DFT results

Crystal; Symmetry; Case; Functional; Remark; Result; experiment
Hf2Ni2InBi; I-42d; -; r2SCAN meta-GGA; -; "main component V_zz of the EFG tensor at Bi 7.35 ×10²¹ V/m²; EFG asymmetry parameter η at the Bi site 0.00; magnitude of the Bi quadrupole coupling constant 75.0 MHz; highest NQR transition frequency for Bi 12.5 MHz"; -
ICl₅; Pm, #6; -; HSE06 hybrid DFT; -; theoretical E_gap 0.0 eV; -
Fe2NiB; I-4; -; r2SCAN meta-GGA; -; "magnitude of the B quadrupole coupling constant 0.377 MHz; highest NQR transition frequency for B 0.196 MHz"; -
HfOs/InGaAs₂(001) interface; -; -; r2SCAN meta-GGA; -; interfacial energy γ 0.72 J/m²; -
FeP₄O₁₂; Pnma, #62; -; r2SCAN+U; -; magnetic moment per atom 0.0 μB per atom; -
amorphous SiB₀.₈₃₃C₁.₅₈₃N₀.₇₅ (mass density 3.048 g cm⁻³); -; -; r2SCAN+rVV10; a learned potential made the glass; "⟨Z*⟩ of B 1.34 e; ⟨Z*⟩ of C -1.42 e; ⟨Z*⟩ of N -2.84 e; ⟨Z*⟩ of Si 3.25 e"; -
Cs₃Tb₂Br₉; R3̄c, #167; at 300 kelvin; r2SCAN+rVV10; -; "lattice thermal conductivity along the a axis within a single 100 nm grain 0.25 W m⁻¹ K⁻¹; b-axis κ_ph within one 100 nm crystallite 0.25 W m⁻¹ K⁻¹; κ_L along c in a single 100 nm grain 0.31 W m⁻¹ K⁻¹"; -
Pa₂Ir₆B; Fm3̄m, #225; -; r2SCAN meta-GGA; -; "per-atom electron population of the occupied Pa(6d) states 3.2; normalized first moment of the occupied Pa 6d projected density of states about E_F -4.32 eV; per-atom electron population of the occupied Pa(5f) states 1.7; normalized first moment of the occupied Pa 5f projected density of states about E_F -2.82 eV; per-atom electron population of the occupied Ir(5d) states 7.8; normalized first moment of the occupied Ir 5d projected density of states about E_F -3.64 eV"; -
NbPb2; Fddd; -; GGA-PBEsol; -; theoretical E_gap 0.0 eV; -
Sr₃Pt₈Au; R3m, #160; -; r2SCAN meta-GGA; -; K_0 141 GPa; -
MnAu8Ga2; P-1; -; r2SCAN meta-GGA; -; "Mn-3d N(E_F) per eV per Mn atom 0.23; Au-5d N(E_F) per eV per Au atom 0.070; Ga-4s N(E_F) per eV per Ga atom 0.098; Ga-4p N(E_F) per eV per Ga atom 0.34"; -
Rh(SO₄)F; P1̄, #2; -; HSE06 hybrid DFT; -; theoretical E_gap 3.2 eV; -
Sc₄InSiC₂; P6̄m2, #187; -; r2SCAN meta-GGA; -; "reflectance at 450 nm 40 %; reflectance at 550 nm 52 %; reflectance at 633 nm 57 %; reflectance at 650 nm 57 %"; -
Na₂Sr₃PaSe₆; C2/m, #12; -; r2SCAN+rVV10; -; "splitting between the top valence band and the next same-spin band 1.72 eV; energy separation between the spin-up and spin-down valence-band maxima 1.64 eV"; -
AgRuF₇; P2₁/c, #14; -; r2SCAN meta-GGA; -; "elastic stiffness C44 3.5 GPa; elastic stiffness C55 10.7 GPa; elastic stiffness C66 5.9 GPa; elastic stiffness C15 -9.0 GPa; elastic stiffness C25 -3.3 GPa; elastic stiffness C35 4.2 GPa"; -
MgFeV(P₂O₇)₂; P1, #1; -; r2SCAN+U; -; K_0 63 GPa; -
C₆H₂₂Br₄N₂Sn; P1̄, #2; under 4 GPa; RS-DDH; -; theoretical lowest direct band-gap energy E_dir 6.511 eV; -
Pd₅Pt₂Ag₂; P1̄, #2; -; r2SCAN meta-GGA; -; "Pd–Pt nearest-neighbor distance 2.76 Å; nearest-neighbour Pt–Pt distance 2.76 Å; Pd–Ag nearest-neighbor distance 2.77 Å; nearest-neighbour Pd–Pd distance 2.78 Å"; -
Sr2FeInO5; Cmc21; -; r2SCAN+U; -; "shear modulus μ 56.4 GPa; tensile modulus 144 GPa; lateral contraction ratio ν 0.28; mass per unit volume 5.72 g/cm3; bulk modulus (K) 105 GPa; universal anisotropy index A^U 0.25"; -
Ag₂ZnSnTeS₃; Cm, #8; conduction-band electrons; HSE06+SOC; -; "(PF/τ)_max (300 K, abs(S) ≥ 100 μV/K) 1.6 ×10¹⁰ W/(m K² s); (PF/τ)_max (600 K, abs(S) ≥ 100 μV/K) 4.3 ×10¹⁰ W/(m K² s); (PF/τ)_max (900 K, abs(S) ≥ 100 μV/K) 12 ×10¹⁰ W/(m K² s)"; -
Ge₃SeTe₂; P3m1, #156; -; GGA-PBEsol; -; "elastic stiffness constant C33 54.92 GPa; elastic stiffness constant C44 40.21 GPa; ν_H 0.210; v_L (polycrystal) 3.795 km s⁻¹; polycrystalline shear wave velocity 2.299 km s⁻¹; Θ_D (elastic) 260.0 K"; -
K4CdPu3O12; Im-3m; -; r2SCAN+U; -; "unsigned on-site spin magnetic moment (Pu, w/ SOC) 1.81 Bohr magnetons; total spin moment (SOC included) 5.66 μB per formula unit"; -
Hf₅ZnBi₃; P6₃/mcm, #193; -; r2SCAN meta-GGA; -; "reflectance at 450 nm 43 %; reflectance at 550 nm 52 %; reflectance at 633 nm 57 %; reflectance at 650 nm 57 %"; -
ThCr2Si2-type BaPd₂As₂; -; -; GGA-PBEsol; -; "v_L 3.99 km s⁻¹; shear-wave speed 2.13 km s⁻¹; Debye temperature (Θ_D) 257 K"; BaPd2As2 (ThCr2Si2-type tetragonal, I4/mmm): Debye temperature = 144 K (single crystal, calorimetric, specific heat)